In the gas phase, K has an ionization energy of 419 kJ/mol as a free atom.

Ge's ionization energy is 762 kJ/mol.

In the gas phase, Mn has an ionization energy of 717 kJ/mol as a free atom.

The measured ionization energy of Os is 814 kJ/mol.